| Formula | Space group | Method | Remark | Volume [Å³/atom] | experimental value |
|---|---|---|---|---|---|
| SrCuN | Pnma | DFT (r2SCAN) | - | 17.8 | volume 17.92 Å³/atom (diffraction) |
| BaAu2PbTe4 | I222 | LC-ωPBE | doubtful: the cell isn't fully relaxed | 34.7 | - |